With derived from a search for surface states (r2SCAN+rVV10), we obtain for tetragonal MgZnTe2 (P-4m2) (remark: may differ on a face or cut of like energy) a fraction of the bulk semilocal band gap retained at the surface of 100 %.
With r²SCAN, we obtain for Ba3Mg2Au4Zn2 (P-3m1) a shear modulus of elasticity of 8.6 GPa, a Young modulus of 24.1 GPa, a transverse contraction ratio of 0.41, a D_calc of 7.43 g/cm3, a bulk modulus −V(∂P/∂V) of 41.7 GPa and a Ranganathan–Ostoja-Starzewski anisotropy index of 1.3.
Calculations on tetragonal GeSe2 (I-42d) with rVV10 (remark: doubtful: it relaxed to a cell whose proportions differ from the given one's by over 8%) yield a calculated bandgap of 0.99 eV. Measurements on GeSe2 (amorphous) find an optical gap of 2.1 eV (298 K).
Calculations on trigonal CaYAu2Sn2 (P-3m1) with r²SCAN yield a formation energy of -0.80 eV atom⁻¹.
Calculations on Mg at the Al position (Mg_Al) in monoclinic Sr6Sc2Al4O15 (C2) (4c site (0.19, 0.04, 0.76), most favorable growth conditions for this defect) with r2SCAN with HSE06 band edges (remark: further charges may be stable) yield a defect formation energy ΔHD,q (q = +1, EF = EV) of 1.09 eV, a defect formation energy ΔHD,q (q = 0, EF = EV) of 1.46 eV and a defect formation energy ΔHD,q (q = -1, EF = EV) of 2.85 eV.
Calculations on triclinic Ra2CrN3 (P-1) with r²SCAN yield a convex hull distance ΔE_hull of 0.0 meV/atom, an E_coh of 4.36 eV atom⁻¹, a D_calc of 7.83 g/cm3 and a formation enthalpy with spin-orbit coupling of -0.901 eV atom⁻¹.
With HSE, we obtain for monoclinic RbH2PO4 (P21/c) a calculated bandgap of 7.13 eV.
With r²SCAN, we obtain for BeO (F-43m) (no spin) a volume of 6.8 Å^3/atom. As measured, BeO (P63mc) has a volume of 6.90 Å³/atom (diffraction).
Calculations on hexagonal PdCu6Sn (P-6m2) with r²SCAN yield a B0 of 148 GPa.
Calculations on rhombohedral Mn3WO6 (R-3) (uniaxially strained by -0.5% along [11-20]) with DFT-LDA (remark: not the ground state) yield a calculated bandgap of 0.22 eV.
Calculations on monoclinic NaAcH2F6 (C2/c) with r²SCAN yield a convex hull distance ΔE_hull of 66 meV/atom, an E_coh of 4.52 eV atom⁻¹, a D_calc of 4.88 g/cm3 and a formation enthalpy with spin-orbit coupling of -3.060 eV atom⁻¹.
With HSE, we obtain for monoclinic MgV2Te4 (C2/m) (remark: doubtful: the gap is so narrow that the bands may be crossed or inverted) a calculated bandgap of 0.14 eV.
With r2SCAN+rVV10, we obtain for cubic YPd3(111) on α-Ti2Se(010) a work of separation W_sep of 2.67 J m-2, a shortest nearest-neighbour distance across the interface of 2.34 angstrom and a contact potential difference of 0.40 eV.
With HSE, we obtain for a C monovacancy (V_C) in triclinic C14H6K2O18Tb2 (P-1) (Wyckoff position 2i (0.47, 0.66, 0.96)) (remark: further charges may be stable; 4f levels left out) a donor level (+1/0) above Ev of 0.79 eV and a donor level (+1/0) below Ec of 3.74 eV.
Calculations on Fr3MnH6 (Fm-3m) with r²SCAN yield a magnetic moment of 0.40 μB per atom.
With HSE, we obtain for L12 Fe3Ge (remark: without LO-TO splitting) a highest optical phonon frequency at Γ of 296 cm^-1.
Calculations on a-Zr–Nb (78 at.% Zr and 22 at.% Nb) with r²SCAN (remark: a learned potential made the glass; this method failed its lab check) yield a total thermal conductivity at 300 K of 5.99 W/m·K, a κel(300 K) of 5.37 W/m·K and a κph at 300 K of 0.63 W/m·K.
Calculations on orthorhombic Li2ZnCl2Br2 (Cmmm) with PET-MAD-S 1.6 (machine-learned potential) yield a minimum optical phonon frequency ω_min at the Γ point (imaginary modes negative) of 67.75 cm^-1.
With r²SCAN, we obtain for cubic GdCu4In (F-43m) an occupation n_5s per In atom of 1.2, an indium 5s band centre (filled states only, Fermi level at zero) of -6.19 eV, an occupation n_5p per In atom of 2.8 and an indium 5p band centre (filled states only, Fermi level at zero) of -2.75 eV.
Calculations on Zr2B3 (Cmcm) with HSE yield a Debye temperature ΘD from the average sound velocity of 829.1 K.
With r2SCAN+rVV10, we obtain for orthorhombic CsRbPdBr4 (Pmmm) an average QTAIM charge of Cs of 0.84 e, an average QTAIM charge of Rb of 0.85 e, an average QTAIM charge of Pd of 0.44 e and an average QTAIM charge of Br of -0.53 e.
Calculations on a WNi4 contact on AlP(001) with r²SCAN yield a specific interface energy γi of 0.60 J m-2.
With r²SCAN, we obtain for Fe3Ga4 (C2/m) a largest on-site spin moment (sphere-integrated) of 2.54 μB. When Fe3Ga4 (C2/m) is measured, the ordered moment is 1.5 μB (base-centered monoclinic, for Fe, SQUID magnetometry).
With SevenNet-0 (machine-learned potential), we obtain for trigonal TaMo4Ni (P3m1) (remark: doubtful: it relaxed to a cell whose proportions differ from the given one's by over 8%; without LO-TO splitting) a highest optical phonon frequency at Γ of 232 cm^-1.
With r²SCAN, we obtain for Rh2Pd2SbAs (P4mm) (+1% uniaxial strain along [110]) an a-axis lattice constant of 3.962 angstrom, a c-axis length of 6.369 angstrom, a D_calc of 10.22 g/cm3, an average nearest-neighbor distance of 2.475 angstrom, a min. Pd–1NN distance of 2.454 angstrom and a longest Pd bond length in the first coordination shell of 2.909 angstrom.
With r2SCAN+rVV10, we obtain for tetragonal AgGaSiSe4 (I-4) an energy separation between the two highest valence bands of 0.63 eV.
Calculations on orthorhombic Se (C2221) with rev-vdW-DF2 yield a calculated bandgap of 0.73 eV. Experiment gives Se (hexagonal tellurium structure) a band gap of 1.8 eV (298 K).
Calculations on hexagonal CaNbB4 (P6/mmm) with r²SCAN yield a formation energy of -0.60 eV atom⁻¹.
Calculations on tetragonal Na2MgSnSe4 (I-4) with r2SCAN+D3(BJ)-ATM yield a minimum optical phonon frequency ω_min at the Γ point (imaginary modes negative) of 56.32 cm^-1, a mean electronic dielectric constant ε∞ of 4.561, a long-wavelength index of refraction (isotropic average) of 2.136 and a Δn (ne − no) of 0.001.
With r²SCAN, we obtain for cubic PtIr5S8 (F-43m) an interband imaginary permittivity ε″ at 3 eV of 15 and an interband imaginary permittivity ε″ at 5 eV of 8.1.
With r²SCAN, we obtain for TiNbAs (Pnma) a formation energy of -0.81 eV atom⁻¹.
With GGA-PBEsol, we obtain for tetragonal Pb4V3O10 (I4/mmm) a calculated bandgap of 0.00 eV.